First-principles data

Compound & Symmetry & Case & measured & Method & Remark & Result \\
\hline
ZrSSe & P3m1, no. 156 & free-standing 2D crystal, 2-layer-thick film & - & DFT (LDA) & - & cleavage energy 0.3 J/m^2 \\
CoNbS4 & P-6m2 & - & - & PBE+D3(BJ) & - & density of states within about 0.2 eV of the Fermi energy 0.766 states/eV per atom \\
RbK2(SeO3)F & Cm & - & - & DFT-r2SCAN & - & magnetic moment 0.0 Bohr magnetons per atom \\
CaAlSiH & P3m1, no. 156 & (0001)-plane biaxial strain: -2% & - & DFT-PBEsol & - & transverse acoustic velocity v$_{T}$ in polycrystalline form 4.215 km s⁻¹; Debye characteristic temperature from elastic data 547.0 K \\
KPb$_{2}$ReO$_{6}$ & P2$_{1}$/m, no. 11 & - & - & DFT-r2SCAN & - & magnetic moment 0.0 Bohr magnetons per atom \\
Bi$_{2}$O$_{2}$Se & I4/mmm, no. 139 & (001)-plane biaxial strain: +1.5% & unstrained Bi2O2Se (I4/mmm): electron mass = 0.13 m_e (in the basal plane, Shubnikov-de Haas oscillations) & PBE+D4 & - & conduction-band effective mass 0.15 m₀ \\
Sn$_{3}$S$_{2}$Se$_{3}$Te & Cm, no. 8 & free-standing 2D crystal, 1 ML & - & optB88-vdW & - & cleavage energy 0.4 J/m^2 \\
Cs$_{2}$ZnBrCl$_{3}$ & Pnma, no. 62 & - & - & the Bethe-Salpeter equation (on r2SCAN's bands) & - & BSE-calculated electron–hole binding energy of the lowest-lying spin-singlet exciton 1.067 eV; energy of the first bright exciton relative to the lowest singlet exciton 0.000 meV; energy of the first non-dark singlet exciton relative to the lowest singlet 0.000 meV; total oscillator strength per unit volume of the lowest-energy bright exciton 1.00 per nm³; polarization-maximized oscillator strength of the lowest bright excitonic transition 3.0 per nm³; singlet–triplet energy gap ΔE$_{ST}$ 387.5 meV \\
LuInO$_{3}$ & R3c, no. 161 & - & - & DFT-HSE06 & - & magnetic moment 0.0 Bohr magnetons per atom \\
NbRuAl$_{2}$ & I-4m2, no. 119 & - & - & DFT-PBE & - & enthalpy of formation -0.4 eV per atom \\
cubic Cu2Se & Fm-3m & - & - & DFT-r2SCAN & - & magnetic moment 0.0 Bohr magnetons per atom \\
C & Fd-3m & at 12 GPa & C (diamond, Fd-3m) at ambient pressure: band gap = 5.6 eV & DFT-PBE & - & calculated E$_{gap}$ 4.2 eV \\
B11 TiCu & - & (001)-plane biaxial strain: +2% & - & PET-OMat-S (machine-learned potential) & - & energy difference ΔE with respect to the unstrained lattice 6.089 meV/atom; average in-plane stress (tensile positive) 3.468 GPa \\
LaAg$_{3}$B$_{2}$ & P6/mmm, no. 191 & fixed LaRh$_{3}$B$_{2}$ cell & - & DFT-PBEsol & - & ρλ along the c-axis 7.911 10⁻¹⁶ Ω m² \\
CaLu$_{2}$O$_{2}$F$_{4}$ & P-3m1, no. 164 & - & - & DFT-HSE06 & - & enthalpy of formation -4.0 eV per atom \\
Hf$_{3}$Fe$_{4}$Ge$_{4}$ & Immm, no. 71 & - & - & DFT-r2SCAN & - & magnetic moment 0.0 Bohr magnetons per atom \\
LiPd2CuH & P4/mmm & - & - & isotropic Eliashberg theory in PBEsol & - & superconducting transition temperature from isotropic Eliashberg theory 0.0 K \\
HfZrCN & P3m1, no. 156 & - & - & DFT-PBEsol & without LO-TO splitting & highest Γ-point phonon frequency 699 cm⁻¹ \\
UB$_{2}$O$_{6}$ & Cm, no. 8 & - & - & DFT-HSE06 & - & calculated E$_{gap}$ 4.8 eV \\
ordered AlP$_{0.4}$As$_{0.6}$ & I-4m2, no. 119 & +2% uniaxial strain parallel to [100] & - & DFT-PBEsol & - & static k value 11 \\
TaO(AsO$_{4}$) & P4/n, no. 85 & neutral vacant O site, in the oxygen-rich limit & - & DFT-r2SCAN & - & formation enthalpy 2.6 eV \\
LuCrB4 & Pbam & - & - & r2SCAN, quasi-harmonic to first order & - & average linear CTE at 300 K (r2SCAN) 5.9 ppm/K; r2SCAN average linear TEC in the range 300–1000 K 7.8 ppm/K; mode-averaged Grüneisen parameter at 300 K calculated with the r²SCAN functional 1.30; isochoric temperature derivative of pressure at 300 K from r2SCAN 3.59 MPa/K \\
RhCuH$_{2}$ & R-3m, no. 166 & - & - & DFT-r2SCAN & - & enthalpy of formation 0.0 eV per atom \\
Cu$_{3}$NbS$_{4}$ & P-42m, no. 111 & - & - & DFT-PBE & - & calculated direct gap E$_{g}$^dir 1.58 eV \\
Sr$_{3}$Mn$_{2}$Sb$_{2}$Te$_{2}$ & R3m, no. 160 & - & - & DFT-r2SCAN & - & magnetic moment 0.0 Bohr magnetons per atom \\
La$_{3}$Al & Pm-3m, no. 221 & (211) slab & - & DFT-r2SCAN & - & surface energy per unit area 0.9 J/m^2 \\
NbSiC$_{2}$ & P3m1, no. 156 & - & - & RPBE & - & density of states within about 0.4 eV of the Fermi energy 0.415 states/eV per atom \\
AgPtTe3 & R3m & - & - & optB86b-vdW & - & cell volume per atom 27 Å³/atom \\
ZnV$_{2}$O$_{6}$ & C222$_{1}$, no. 20 & - & - & r2SCAN+U & - & enthalpy of formation -2.2 eV per atom \\
MgTe$_{2}$ & Pnnm, no. 58 & - & MgTe2 (Pa-3): volume = 28.89 Å³/atom (diffraction) & DFT-PBE & - & cell volume per atom 31 Å³/atom \\
KHg$_{2}$ & P-62c, no. 190 & - & KHg2 (Imma): formation enthalpy = -20 kcal/mol (298 K) & DFT-r2SCAN & - & enthalpy of formation -0.3 eV per atom \\
Ce2OsAl3 & R-3m & - & - & DFT-PBE & - & cell volume per atom 19 Å³/atom \\